Simulation summary

With vdW-DF2, we obtain for CsSc(SeO3)2 (Pnma, #62) a V/N of 18.4 Å³/atom. In experiments on it, the volume is 17.12 Å³/atom (298 K, diffraction).
With r2SCAN+SOC, we obtain for Ca3PtPd8 (R-3m, #166) a V/N of 18.2 Å³/atom.
Calculations on SnMg2F6 (P-62m, #189) (+1% uniaxial strain along [0001]) with DFT (PBEsol) yield a V/N of 13.6 Å³/atom.
Calculations on K3SrMn2Cl9 (P-3m1, #164) with r2SCAN+U+rVV10 yield a V/N of 28.2 Å³/atom.